Calculated properties

In experiments on Sr2MgWO6 (I4/m), the highest zone-centre phonon is 857 cm⁻¹ (powder, Raman). According to r2SCAN, tetragonal strontium magnesium tungstate has a highest zone-centre vibrational wavenumber excluding the longitudinal-optical (LO) shift of 853 cm⁻¹, a wavenumber of the most intense Raman band in the 120–400 cm⁻¹ region of 137 cm⁻¹, a differential Raman cross-section per unit volume of the most intense peak between 120 and 400 cm⁻¹ of 78.8 10⁻⁹ per cm and steradian, a total Raman scattering efficiency in the 120–400 cm⁻¹ range (excluding LO modes) of 117.5 10⁻⁹ per cm and steradian and an area of the most intense Raman band in the 120–400 cm⁻¹ range as a percentage of the full-spectrum area of 13 %.
At the r2SCAN level, TlCu2Se2 in I4/mmm shows a highest zone-centre vibrational wavenumber excluding the longitudinal-optical (LO) shift of 193 cm⁻¹, a minimum optical vibrational frequency of 33 cm⁻¹ and a vibrational frequency of thallium moving in phase with its own copies of 30 cm⁻¹.
At the r2SCAN level, K2Mg(SeO3)2 in R-3m shows a highest zone-centre vibrational wavenumber excluding the longitudinal-optical (LO) shift of 825 cm⁻¹, a wavenumber of the most intense Raman band in the 700–1400 cm⁻¹ region of 825 cm⁻¹, a differential Raman cross-section per unit volume of the most intense peak between 700 and 1400 cm⁻¹ of 214.1 10⁻⁹ per cm and steradian, a total Raman scattering efficiency in the 700–1400 cm⁻¹ range (excluding LO modes) of 276.1 10⁻⁹ per cm and steradian and an area of the most intense Raman band in the 700–1400 cm⁻¹ range as a percentage of the full-spectrum area of 59 %.
In the lab, BaCN2 (I4/mcm) shows a highest zone-centre phonon of 1960 cm⁻¹ (tetragonal, powder, FT-IR). According to r2SCAN, tetragonal barium carbodiimide has a highest zone-centre vibrational wavenumber excluding the longitudinal-optical (LO) shift of 2001 cm⁻¹, a differential Raman cross-section per unit volume of the most intense peak between 120 and 400 cm⁻¹ of 597.1 10⁻⁹ per cm and steradian, a total Raman scattering efficiency in the 120–400 cm⁻¹ range (excluding LO modes) of 1097.8 10⁻⁹ per cm and steradian and an area of the most intense Raman band in the 120–400 cm⁻¹ range as a percentage of the full-spectrum area of 49 %.